Computed values

PBEsol ΔSCF, scaled to measurement gives NaLiCaI₄ (Pnma, no. 62) an estimated lowest 4f→5d absorption energy of Ce³⁺ of 3.45 eV.
PBEsol ΔSCF, scaled to measurement gives LaYB₂O₆ (P1̄, no. 2) (site: Y) an estimated lowest 4f→5d absorption energy of Ce³⁺ of 3.41 eV.
r²SCAN+U ΔSCF, scaled to measurement predicts that Rb2NaYH6 (Fm-3m) has an estimated lowest 4f→5d absorption energy of Ce³⁺ of 2.12 eV.
r²SCAN+U ΔSCF, scaled to measurement gives SrLaGaO₄ (P2₁2₁2₁, no. 19) an estimated lowest 4f→5d absorption energy of Ce³⁺ of 3.43 eV.